Calculated properties

According to r2SCAN meta-GGA, Ba2CoH5 (space group I4mm) has a heat of formation of -0.5 eV/atom.
At the r2SCAN meta-GGA level, InS4Ta2 (space group Cm) shows a calculated density of 6.48 g/cc, an energy relative to competing phases of 8 meV/atom, a cohesive energy per atom of 5.40 eV/atom and a Fermi-level density of states of 0.33 per eV per atom.
According to r2SCAN+U, BaO6ThTi2 (space group P2/c) has an average volume per atom of 13 A^3/atom.
According to PET-OMAD-S (machine-learned potential), cubic Rb2Te (remark: without LO-TO splitting) has a highest optical phonon frequency at Γ of 83 1/cm.
At the r2SCAN meta-GGA level, ε-H2Ti (space group I4/mmm) ([001], [110] shear strain component = +1.12%) shows a density of states N(E) averaged over approximately E_F ± 0.2 eV of 0.321 states/eV per atom, an average band velocity magnitude at E_F of 2.835 10⁵ m/s, a ħω_p (directional average) of 3.200 eV, a direction-averaged resistivity scaling figure of merit (ρ_0λ) of 16.65 10⁻¹⁶ Ω m², an E_strain of 0.046 meV/atom and a τ_shear of 0.185 GPa.
At the DD-r2SCANH with spin-orbit coupling level, Ba2O6SrW (space group R-3) shows a computed bandgap of 5.4 eV.
At the r2SCAN meta-GGA level, δ-Pd2Al3 (space group P-3m1) shows a solar absorptivity of a planar surface of 43 %, a plasmonic quality factor −ε_1/ε_2 at 633 nm of 0.06, a reflectivity R(λ = 633 nm) of 54 %, a light transmittance τ_v of a layer of thickness 10 nm under daylight illumination of 32 %, a difference in reflectivity between polarization directions at a wavelength of 633 nm of 5 points and a ratio of the second-largest to the largest principal plasma energy of 1.
At the r2SCAN meta-GGA level, BaNiS2 (space group I212121) shows a calculated density of 4.66 g/cc, an energy relative to competing phases of 119 meV/atom and a cohesive energy per atom of 4.49 eV/atom. Experimentally, BaNiS2 (tetragonal, P4/nmm) has a density of 4.94 g/cm³ (single crystal, directly measured density).
According to r2SCAN meta-GGA, β-PbO (space group Pbcm) has a computed lowest direct bandgap of 2.87 eV. In the lab, PbO (P4/nmm) shows a smallest direct gap of 2.84 eV (300 K, optical absorption).
According to r2SCAN meta-GGA, Na2ZnH4 (space group I-4) has a net spin moment of 0.0 μ_B/atom.
According to r2SCAN meta-GGA, the (103) surface of BaAg2Ge2 (space group I4/mmm) has a workfunction of 3.5 eV.
According to DFT (PBE), rock salt NSc (at 6 gigapascals) has a density of states N(E) averaged over approximately E_F ± 0.2 eV of 0.026 states/eV per atom.
At the DFT (PBEsol) level, Ni3Sn (space group P63/mmc) shows a ρ_ab (phonon-limited, 300 K) of 16.57 μΩ-cm, a phonon resistivity ρ_ph parallel to c at T = 300 K of 6.522 μΩ-cm, an electron-phonon interaction constant lambda of 0.148 and an electron mean free path λ (300 K) of 13.03 nm. As measured, it has a resistivity of 6.5 μΩ cm (single crystal, 300 K, resistivity with current along c).
At the r2SCAN, averaged at 300 K level, NaAgY2S4 (space group Imma) shows a direction-averaged hole mass of 0.712 m₀.
At the r2SCAN meta-GGA level, Pb3O4 (space group Pbam) shows an electron effective mass of 0.62 m₀.
According to r2SCAN meta-GGA, BaGaPbH (space group P3m1) has an average volume per atom of 25 A^3/atom.
At the DFT (PBEsol) level, a neutral Al_i center in Al12Nb (space group Im-3) (periodic cell with 26 atoms) shows a density of states N(E) averaged over approximately E_F ± 0.4 eV of 0.381 states/eV per atom.
At the r2SCAN meta-GGA level, Ba2GaPo5Y (space group Cmc21) shows an average volume per atom of 39 A^3/atom.
According to r2SCAN+rVV10, PdSe6Cl2 (space group P21/c) has a calculated density of 4.64 g/cc, an energy relative to competing phases of 7 meV/atom and a cohesive energy per atom of 2.86 eV/atom.
According to HSE06 hybrid DFT, RaZrF6 (space group R-3) has a computed bandgap of 9.0 eV.
According to r2SCAN+rVV10, a (100) slab of Ge3RhTh (space group I4mm) has a workfunction of 4.1 eV.
At the DFT-LDA level, SnO (space group Pmn21) shows a computed bandgap of 1.4 eV. Measurements on SnO (P4/nmm) find a band gap of 0.7 eV.
At the r2SCAN meta-GGA level, O6SrTh2 (space group P63/mmc) shows an average volume per atom of 15 A^3/atom.
At the PET-OMat-S+D3(BJ) (machine-learned potential) level, a sheet of WSSe (space group Cm) (1 layer) shows a cleaving energy of 0.6 J/m².